Task: estimate the PET-OMAD, quasi-harmonic to first order, at constant pressure (on a structure that the potential relaxed and DFT didn't) result for 2H-LiNbS2 [P63/mmc, no. 194].
Answer: heat capacity at constant pressure at 300 K by a learned potential 87.6 J/(mol K)

Q: What does a learned potential, quasi-harmonic to first order, at constant pressure, on a structure that the potential relaxed and DFT didn't give for Y4Ge3 [I-43d, no. 220]?
A: The heat capacity at constant pressure at 300 K by a learned potential is 168.7 J/(mol K).

Q: What does PET-OMAD, quasi-harmonic to first order, at constant pressure (on a structure that the potential relaxed and DFT didn't) give for LiTi3N4 [Cmmm, no. 65]?
A: The heat capacity at constant pressure at 300 K by a learned potential is 144.0 J/(mol K).

Q: What does PET-MAD, quasi-harmonic to first order, at constant pressure, on a structure that the potential relaxed and DFT didn't give for Lu2Ni3B6 [Cmmm, no. 65]?
A: The heat capacity at constant pressure at 300 K by a learned potential is 214 J/(mol K).

As measured, LiCoO2 (R-3m) has a heat capacity of 71.56 J/(mol K) (298.15 K, adiabatic calorimetry).
Task: estimate the a learned potential, quasi-harmonic to first order, at constant pressure, on a structure that the potential relaxed and DFT didn't result for layered LiCoO2 [R-3m].
Answer: heat capacity at constant pressure at 300 K by a learned potential 70.8 J/(mol K)

Task: estimate the a learned potential, quasi-harmonic to first order, at constant pressure, on a structure that the potential relaxed and DFT didn't result for YSn [P63/mmc, no. 194].
Answer: heat capacity at constant pressure at 300 K by a learned potential 49.0 J/(mol K)

When La2(SO4)3 (C2/c) is measured, the heat capacity is 66.9 cal/(mol K) (273 to 373 K).
Task: estimate the PET-MAD, quasi-harmonic to first order, at constant pressure (on a structure that the potential relaxed and DFT didn't) result for La2(SO4)3 [C222, no. 21].
Answer: heat capacity at constant pressure at 300 K by a learned potential 284 J/(mol K)

Q: What does PET-OMAD, quasi-harmonic to first order, at constant pressure (on a structure that the potential relaxed and DFT didn't) give for Na4CaBi2 [R3m, no. 160]?
A: The heat capacity at constant pressure at 300 K by a learned potential is 172.9 J/(mol K).

Q: What does a learned potential, quasi-harmonic to first order, at constant pressure, on a structure that the potential relaxed and DFT didn't give for MoCu2Al4 [I4/mmm, no. 139]?
A: The heat capacity at constant pressure at 300 K by a learned potential is 159.6 J/(mol K).

Task: estimate the a learned potential, quasi-harmonic to first order, at constant pressure, on a structure that the potential relaxed and DFT didn't result for Li3MoF6 [R3].
Answer: heat capacity at constant pressure at 300 K by a learned potential 215 J/(mol K)

Experimentally, CuF2 (P21/c) has a heat capacity of 65.55 J/(mol K) (298 K).
Task: estimate the a learned potential, quasi-harmonic to first order, at constant pressure, on a structure that the potential relaxed and DFT didn't result for CuF2 [Pbca, no. 61].
Answer: heat capacity at constant pressure at 300 K by a learned potential 64.2 J/(mol K)

Q: What does a learned potential, quasi-harmonic to first order, at constant pressure, on a structure that the potential relaxed and DFT didn't give for Nd3LuN3 [Pm-3m, no. 221]?
A: The heat capacity at constant pressure at 300 K by a learned potential is 158.9 J/(mol K).

Task: estimate the a learned potential, quasi-harmonic to first order, at constant pressure, on a structure that the potential relaxed and DFT didn't result for Zr5Ga3H [P63/mcm].
Answer: heat capacity at constant pressure at 300 K by a learned potential 208.8 J/(mol K)

Task: estimate the PET-OMat, quasi-harmonic to first order, at constant pressure (on a structure that the potential relaxed and DFT didn't) result for Li3Ni2Cu3 [P-62m, no. 189].
Answer: heat capacity at constant pressure at 300 K by a learned potential 184.0 J/(mol K)

Q: What does PET-OMAD, quasi-harmonic to first order, at constant pressure (on a structure that the potential relaxed and DFT didn't) give for RhTe2 [C2/m, no. 12]?
A: The heat capacity at constant pressure at 300 K by a learned potential is 72.9 J/(mol K).

Task: estimate the a learned potential, quasi-harmonic to first order, at constant pressure, on a structure that the potential relaxed and DFT didn't result for CrO(OH) [Pmn21].
Answer: heat capacity at constant pressure at 300 K by a learned potential 55.2 J/(mol K)

Q: What does PET-OMat, quasi-harmonic to first order, at constant pressure, on a structure that the potential relaxed and DFT didn't give for NiCo2TeO6 [R-3, no. 148]?
A: The heat capacity at constant pressure at 300 K by a learned potential is 198 J/(mol K).

Q: What does a learned potential, quasi-harmonic to first order, at constant pressure, on a structure that the potential relaxed and DFT didn't give for Co2BeSi [Fm-3m, no. 225]?
A: The heat capacity at constant pressure at 300 K by a learned potential is 82.4 J/(mol K).

Task: estimate the a learned potential, quasi-harmonic to first order, at constant pressure, on a structure that the potential relaxed and DFT didn't result for Ca3Au4Zn2Ga5 [Immm, no. 71].
Answer: heat capacity at constant pressure at 300 K by a learned potential 346 J/(mol K)

Task: estimate the PET-OMAD, quasi-harmonic to first order, at constant pressure (on a structure that the potential relaxed and DFT didn't) result for CuAlO2 [R-3m, no. 166].
Answer: heat capacity at constant pressure at 300 K by a learned potential 72.4 J/(mol K)

Q: What does a learned potential, quasi-harmonic to first order, at constant pressure, on a structure that the potential relaxed and DFT didn't give for beta-BaCu4S3?
A: The heat capacity at constant pressure at 300 K by a learned potential is 191.2 J/(mol K).

Task: estimate the a learned potential, quasi-harmonic to first order, at constant pressure, on a structure that the potential relaxed and DFT didn't result for La2Hg2Cd12Zn3 [R-3m, no. 166].
Answer: heat capacity at constant pressure at 300 K by a learned potential 484 J/(mol K)

Q: What does PET-OMat, quasi-harmonic to first order, at constant pressure, on a structure that the potential relaxed and DFT didn't give for ThBi2 [P4/nmm]?
A: The heat capacity at constant pressure at 300 K by a learned potential is 75.0 J/(mol K).

Task: estimate the a learned potential, quasi-harmonic to first order, at constant pressure, on a structure that the potential relaxed and DFT didn't result for MgPd6PbB [P4/nmm].
Answer: heat capacity at constant pressure at 300 K by a learned potential 210.6 J/(mol K)

Task: estimate the PET-OMat, quasi-harmonic to first order, at constant pressure (on a structure that the potential relaxed and DFT didn't) result for MnFeBe4 [P-3m1, no. 164].
Answer: heat capacity at constant pressure at 300 K by a learned potential 106.2 J/(mol K)

Q: What does a learned potential, quasi-harmonic to first order, at constant pressure, on a structure that the potential relaxed and DFT didn't give for CaLaON [F-43m, no. 216]?
A: The heat capacity at constant pressure at 300 K by a learned potential is 88.4 J/(mol K).

Task: estimate the a learned potential, quasi-harmonic to first order, at constant pressure, on a structure that the potential relaxed and DFT didn't result for CePdGe [Pnma, no. 62].
Answer: heat capacity at constant pressure at 300 K by a learned potential 74.4 J/(mol K)

Task: estimate the a learned potential, quasi-harmonic to first order, at constant pressure, on a structure that the potential relaxed and DFT didn't result for CaPdHg2In2 [Pmma, no. 51].
Answer: heat capacity at constant pressure at 300 K by a learned potential 151.8 J/(mol K)

Task: estimate the a learned potential, quasi-harmonic to first order, at constant pressure, on a structure that the potential relaxed and DFT didn't result for MnInO3 [P63cm, no. 185].
Answer: heat capacity at constant pressure at 300 K by a learned potential 97.5 J/(mol K)

Q: What does a learned potential, quasi-harmonic to first order, at constant pressure, on a structure that the potential relaxed and DFT didn't give for La2SmNb3O12 [I41/amd, no. 141]?
A: The heat capacity at constant pressure at 300 K by a learned potential is 351 J/(mol K).

Task: estimate the PET-OMat, quasi-harmonic to first order, at constant pressure (on a structure that the potential relaxed and DFT didn't) result for Sr2Mn3O8 [C2/m, no. 12].
Answer: heat capacity at constant pressure at 300 K by a learned potential 254 J/(mol K)

Task: estimate the a learned potential, quasi-harmonic to first order, at constant pressure, on a structure that the potential relaxed and DFT didn't result for CaMgP2Se6 [Pc, no. 7].
Answer: heat capacity at constant pressure at 300 K by a learned potential 231 J/(mol K)